First-principles data

Nb2V3Al in P63/mmc
functional: r2SCAN meta-GGA
real part of the relative permittivity at 633 nm: -2.1
Im(ε) at 633 nm: 27

Fe6GaMg in P4/mmm
functional: DFT (PBEsol)
compression modulus: 150 GPa

Ge4MoNb in C2/m
functional: DFT-LDA
remark: doubtful: it includes the strain energy of another functional's geometry
formation energy per atom: -0.30 eV atom⁻¹

CsO6OsTa in Imma
functional: r2SCAN meta-GGA
mean Os spin moment together with the spin it induces in its surroundings: 1.98 μ_B

Hf4MnSb2Zr in I4/mcm
functional: r2SCAN meta-GGA
magnetic moment: 0.22 μB/atom

CrF6Tl in R-3, (0001) biaxial strain, ε = +0.75%
functional: DFT-LDA
magnetic moment: 0.38 μB/atom

GeSb3Se6 in R3
functional: optB86b-vdW
average volume per atom: 28.9 Å^3/atom

F2MnO8P2V in P-1, neutral Mn-on-P antisite, 28 atoms/cell
functional: N12
cell spin magnetic moment: 9.999 μ_B
max. atomic spin moment ms: 3.517 μ_B

BSe2 in P21/c
functional: HSE06 hybrid DFT
theoretical direct gap Eg^dir: 2.67 eV
theoretical electronic band gap Eg with SOC included: 2.61 eV

CaLa3Co2O8 in Cm
functional: r2SCAN+U
antiferromagnetic ordering temperature: 188 K
mean-field ordering temperature: 484 K
ΘCW: 457 K
magnon energy bandwidth: 223 meV
experiment: La1.5Ca0.5CoO4 (alloy): Néel temperature = 52 K (single crystal, neutron scattering)

As2Nb in C2/m, (100) biaxial strain, ε = -3%
functional: r2SCAN meta-GGA
lowest optical phonon frequency at Γ (imaginary shown as negative): 132.0 1/cm

CdSe0.886Te0.114 in F-43m, substitutionally disordered alloy
functional: r2SCAN+rVV10
alloy formation energy relative to the end members: 4.2 meV per atom
interaction parameter Ω: 0.082 eV per shared site
ρ: 5.63 g/cm3
excess volume over the linear Vegard interpolation between end members: -0.1 %

M'-type O4TaY
functional: HSE06 hybrid DFT
average volume per atom: 12.2 Å^3/atom
experiment: volume = 12.22 Å³/atom (diffraction)

Cu2HgS3SiTe in Cm
functional: HSE06 hybrid DFT
theoretical band-gap energy: 1.21 eV

Zr4CoP in P4/mcc
functional: r2SCAN meta-GGA
n(Zr 4d) per atom summed over filled states: 3.1
occupied Zr 4d band center relative to the Fermi level: -1.68 eV
n(Co 3d) per atom summed over filled states: 7.9
occupied Co 3d band center relative to the Fermi level: -1.84 eV
n(P 3p) per atom summed over filled states: 3.7
occupied P 3p band center relative to the Fermi level: -4.12 eV

Ce2Mo2C3 in C2/m
functional: r2SCAN meta-GGA
n(Ce 5d) per atom summed over filled states: 2.3
n(Ce 4f) per atom summed over filled states: 1.0
occupied Ce 4f band center relative to the Fermi level: -0.91 eV
n(Mo 4d) per atom summed over filled states: 4.9
occupied Mo 4d band center relative to the Fermi level: -2.97 eV
n(C 2p) per atom summed over filled states: 3.0

C30H20Cd3N14S12 in P-1
functional: r2SCAN+rVV10
elastic stiffness constant C45: 1.0 GPa
elastic stiffness constant C46: 0.2 GPa
elastic stiffness constant C56: 0.4 GPa

Ag9GaSe6 in P213
functional: r2SCAN meta-GGA
average partial charge on silver by Bader partitioning: 0.30 e
average partial charge on gallium by Bader partitioning: 1.09 e
average partial charge on selenium by Bader partitioning: -0.63 e

BaCaO2 in Pnma, N on O's site, site 4c at 0.22 0.25 0.48, in the growth that favours it most
functional: r2SCAN with HSE06 band edges
defect formation energy E^f for a mid-gap Fermi level: 1.31 eV

Ba2La3Cu2CmO10 in Amm2
functional: r2SCAN+U
M_tot: 5 μB per formula unit
magnetization: 0.22 T

In3Ni12Zr in P4/mmm
functional: r2SCAN meta-GGA
magnetic moment: 0.15 μB/atom

CsCl-type ThTe(111)/TiO2(101) [P42/mnm] junction
functional: r2SCAN+rVV10
d_min (film–substrate): 2.17 Å
interface dipole Δ: -1.78 eV

CdZnTe2 in P-4m2, Te migration by the interstitial mechanism, path: the easiest
functional: HSE06 on a learned potential's paths
migration energy barrier: 0.24 eV

Pd7SnSe2 in I4/mmm
functional: r2SCAN meta-GGA
volume-normalized absorption cross section of a small nanosphere in water (400–700 nm): 22 μm²/μm³
volume-normalized absorption cross section of a small nanosphere in water (700–1350 nm): 5.4 μm²/μm³